Calculated properties

r2SCAN predicts that Ir2RuCr (Pmm2) has a largest spin magnetic moment in an atom-centered sphere of 2.23 μ_B.
r2SCAN+rVV10 gives Fm-3m Ni(111) on Fm-3m Co(111) a work per unit area to separate the interface into two free surfaces of 5.12 J/m2, a shortest nearest-neighbour distance across the interface of 2.45 Å and a work function of Ni minus that of Co of -0.269 eV.
r2SCAN+U gives CoTe6O13 (P-1) a convex hull distance ΔE_hull of 6 meV/atom, a ρ of 5.96 g cm⁻³ and a heat of formation with spin-orbit effects included of -1.164 eV per atom. When CoTe6O13 (R-3) is measured, the formation enthalpy is -2213 kJ/mol, or -1.147 eV per atom (at 298 K, by acid-solution calorimetry).
r2SCAN gives InCu5Y12 (Immm) a mean Bader charge on yttrium atoms of 1.07 e, a mean Bader charge on copper atoms of -2.06 e and a mean Bader charge on indium atoms of -2.60 e.